Computed values

orthorhombic Sc-Mg-Pd compound ScMgPd (space group No. 63) / r2SCAN (remark: metallic, and in good metals electrons carry most of the heat) / bulk over shear modulus: 2.72 / longitudinal sound speed: 5.04 km/s / transverse sound speed: 2.50 km/s / mean sound speed: 2.81 km/s / Debye temperature: 314 K / minimum lattice thermal conductivity: 0.79 W/(m K)
substitutional Al on the Si site at the ZrSi₂(010)/Si(001) interface, 1.69×10¹⁴ per cm² / HSE06 (remark: an idealized interface; the same calculation in r2SCAN failed its lab check) / shift of the electron barrier (doped less clean): 0.04 eV
cubic Ag₂O(100)/trigonal La₂O₃(0001) stack / r2SCAN+rVV10 / work of separation: 0.976 J/m² / shortest distance across: 2.12 Å / interface dipole: 0.275 eV
orthorhombic Bi₂SiO₅ (space group No. 36) / r2SCAN / highest mode slope: 8.8 cm-1/GPa / highest mode Gruneisen parameter: 0.64 / bulk modulus: 75 GPa [measured: Bi2SiO5 (monoclinic ferroelectric, Cc): bulk modulus 69 GPa (300 K, high-pressure synchrotron powder XRD)]
NZP-type RbZr₂(PO₄)₃, niobium at the zirconium position / r2SCAN with HSE06 band edges / unpaired electrons (charge +1): 0.00 / unpaired electrons (charge 0): 1 / unpaired electrons (charge -1): 2 / unpaired electrons (charge -2): 3
tetragonal Ta₄SeS (space group No. 99) / r2SCAN+D4 / volume: 18 Å³ per atom
cubic Zr-V-Mo compound ZrV₄Mo (space group No. 216), neutral molybdenum vacancy, 24-atom cell, from the pure elements / HSE06 (remark: doubtful: it includes the strain energy of another functional's geometry) / formation energy: 4.8 eV
triclinic C₆H₉N₅Pd (space group No. 2) / r2SCAN+rVV10 shifted to the HSE06 gap / refractive index at 589 nm (at 6° from a): 1.60 / refractive index at 589 nm (at 29° from b): 1.85 / refractive index at 589 nm (at 15° from c): 1.96
triclinic hafnium titanium oxide (Hf₇TiO₁₆) (space group No. 2), at 600 K / r2SCAN / lattice thermal conductivity (a): 3.5 W/(m K) / lattice thermal conductivity (b): 3.2 W/(m K) / lattice thermal conductivity (c): 3.0 W/(m K)
ThCoSb (space group F-43m) / r2SCAN / shear modulus: 51 GPa / Young's modulus: 134 GPa
Mn2Ni5Ge (space group Pbam) / r2SCAN / volume: 12 Å³ per atom
RhSi/diamond(111) Schottky junction / r2SCAN / interface energy: 3.26 J/m²
tetragonal Ba₂Ca₂BiSbO (space group No. 107), at 300 K / r2SCAN+rVV10 / cubic forces at classical thermal displacements percent of harmonic: 16 / four phonon percent of heat carrying phonons scattering: 13 / tunnelling percent of conductivity: 5
VIrGe (space group F-43m), at 300 K / r2SCAN / frequency below which heat is carried (50%): 72 cm-1 / frequency below which heat is carried (90%): 150 cm-1
cubic manganese silicide (Mn₃Si) (space group No. 223) / PBEsol+SOC / density of states within about 0.4 eV of the Fermi level: 1.410 states/eV per atom / largest spin moment on one atom: 0.553 μB / largest orbital moment on one atom, in size: 0.009 μB [measured: Mn3Si (Heusler type, Fm-3m): ordered moment 0.2 μB (for Mn, Mn II site, approximate)]
hexagonal cesium palladium hydride (CsPdH₃) (space group No. 194) / r2SCAN / reflectance (450 nm): 40 % / reflectance (550 nm): 39 % / reflectance (633 nm): 39 % / reflectance (650 nm): 39 %
orthorhombic niobium gold nitride (Nb₂AuN) (space group No. 63), (130) surface / r2SCAN / surface energy: 1.9 J/m²
MnFeCo2Si2 (space group P21/c), 2 + 2 superlattice / HSE06 (remark: doubtful: the cell isn't fully relaxed) / density of states within about 0.4 eV of the Fermi level: 0.190 states/eV per atom / spin polarisation near the Fermi level: 39.62 % / largest spin moment on one atom: 3.783 μB
rhombohedral cesium thallium scandium bromide (Cs₂TlScBr₆) (space group No. 148) / r2SCAN+rVV10 / nearest neighbours (Sc–Br): 2.65 Å / nearest neighbours (Tl–Br): 3.17 Å / nearest neighbours (Cs–Br): 3.65 Å
NiCr2TiO6 (space group R3), Bi substituting for Ti, 1 in 4 / PBEsol+DMFT / largest lasting moment of a d shell in the paramagnet: 2.907 μB / largest instantaneous moment of a d shell: 3.057 μB
GdSb (space group Fm-3m) / r2SCAN+rVV10 / mean Bader charge (Gd): 1.61 e / mean Bader charge (Sb): -1.61 e
Mn2Co2SiGe (space group P-6m2) / LDA (remark: doubtful: it includes the strain energy of another functional's geometry) / formation energy: -0.3 eV per atom
tetragonal cesium manganese chloride (Cs₄MnCl₆) (space group No. 128), (221) surface / r2SCAN+U+rVV10 (remark: perhaps lowered by a distortion) / surface energy: 0.2 J/m²
hexagonal zirconium selenide (Zr₂Se) (space group No. 194) / r2SCAN / shear modulus: 56.1 GPa / Young's modulus: 144 GPa / Poisson ratio: 0.29 / density: 6.60 g/cm³ / hydrostatic bulk modulus: 110 GPa / universal anisotropy index: 0.72
triclinic C₁₅H₁₁N₃O₆ (space group No. 2) / r2SCAN+rVV10 / energy above hull: 289 meV/atom / cohesive energy: 5.22 eV/atom / density: 1.59 g/cm³
hexagonal rubidium yttrium telluride (RbYTe₂) (space group No. 194), positive charge carriers (holes) / r2SCAN + SOC / Seebeck coefficient at 900 K (doping 1e+18 per cm³): 588 μV/K / Seebeck coefficient at 900 K (doping 1e+19 per cm³): 391 μV/K / Seebeck coefficient at 900 K (doping 1e+20 per cm³): 201 μV/K / Seebeck coefficient at 900 K (doping 1e+21 per cm³): 78 μV/K
monoclinic vanadium oxide (V₂O₅) (space group No. 14) / r2SCAN+rVV10 / elastic constant (C46): -4.0 GPa
monoclinic calcium tin selenide (CaSn₃Se₄) (space group No. 6) / r2SCAN+rVV10 / energy above hull: 43 meV/atom / cohesive energy: 3.83 eV/atom / density: 5.50 g/cm³ / formation energy with spin-orbit coupling: -0.892 eV/atom
tetragonal Al₄P₃As (space group No. 121) / r2SCAN (remark: without LO-TO splitting) / highest zone-center phonon frequency: 434 cm⁻¹
VFePdNi (space group P2/m), on the lattice of MnFePdNi / optB88-vdW / density of states within about 0.2 eV of the Fermi level: 1.042 states/eV per atom / mean Fermi velocity: 2.609 10⁵ m/s / spin polarisation near the Fermi level: -11.35 % / largest spin moment on one atom: 2.449 μB
Cr₂AlC MAX phase / BEEF-vdW / isotropic shear modulus: 131 GPa / isotropic Young's modulus: 313 GPa / isotropic Poisson's ratio: 0.198 / elastic constant C11: 341 GPa / elastic constant C12: 69.3 GPa / elastic constant C13: 95.3 GPa [measured: shear modulus 116 GPa (sample of density 5.1 g/cm3), Young's modulus 285 GPa (ceramic), Poisson's ratio 0.2]
orthorhombic NaLi₂PO₄ (space group No. 31) / r2SCAN / formation energy: -2.5 eV per atom